- SnGeSiO$_6$ in P312, no. 149: r2SCAN mean atomic volume 9.6 Å³/atom
- Si$_5$Ge$_3$ in Cm, no. 8: r2SCAN mean atomic volume 21.0 Å³/atom
- C54-TiSi$_2$, +1.2% uniaxial strain along [100]: TM mean atomic volume 13.9 Å³/atom [experiment: unstrained TiSi2 (Fddd): volume 14.14 Å³/atom (diffraction)]
- Pd$_2$NiNb in Pmmn, no. 59: r2SCAN mean atomic volume 14.3 Å³/atom